Task: estimate the MACE-MPA-0 (machine-learned potential) result for Gd3SnO [Pm-3m].
Answer: ΔEf -1.58 eV/atom

Q: What does PET-OMATPES (a learned potential that was trained on r²SCAN), at its own relaxed structure and not DFT's give for InSb-I?
A: The ΔEf is -0.26 eV/atom.
Measurements on it find a formation enthalpy of -30.5 kJ/mol.

Q: What does r²SCAN+rVV10 give for CdSb2H4F16 [P-1]?
A: The ΔEf is -2.23 eV/atom.

Q: What does r2SCAN give for CrCoNi6 [Amm2]?
A: The ΔEf is 0.04 eV/atom.

Task: estimate the r²SCAN+rVV10 result for Bi2CuZrS5 [Cmc21].
Answer: ΔEf -0.79 eV/atom

Task: estimate the rMS-RPBEl result for RbY2TlSe4 [P-6m2].
Answer: ΔEf -1.57 eV/atom

Task: estimate the r2SCAN result for Sc3SnC [Pm-3m].
Answer: ΔEf -0.90 eV/atom

Task: estimate the r2SCAN result for KUF6 [R-3].
Answer: ΔEf -3.70 eV/atom
When KUF6 (C2/m) is measured, the formation enthalpy is -2715 kJ/mol (298.15 K, solution calorimetry).

Task: estimate the r²SCAN+U result for Li4Ni3Ti5O16 [P2/m].
Answer: ΔEf -2.54 eV/atom

Q: What does r2SCAN give for Pd8Au2Ge [C2/m]?
A: The ΔEf is -0.18 eV/atom.

Task: estimate the r²SCAN+U result for CoGe2F6 [C2/c].
Answer: ΔEf -2.18 eV/atom

Task: estimate the PBEsol result for Zr4Mo3Re3Tc2 [P-6m2].
Answer: ΔEf -0.25 eV/atom

Task: estimate the PBEsol result for Sr2HfS4 [I4/mmm].
Answer: ΔEf -1.88 eV/atom

Q: What does r²SCAN+D4 give for ordered BSe0.5S0.5 [P-3m1]?
A: The ΔEf is -0.32 eV/atom.

Task: estimate the PBEsol result for Hf2AlO [P63/mmc].
Answer: ΔEf -1.37 eV/atom

Task: estimate the r²SCAN+rVV10 result for B2 LiAu (no spin).
Answer: ΔEf -0.49 eV/atom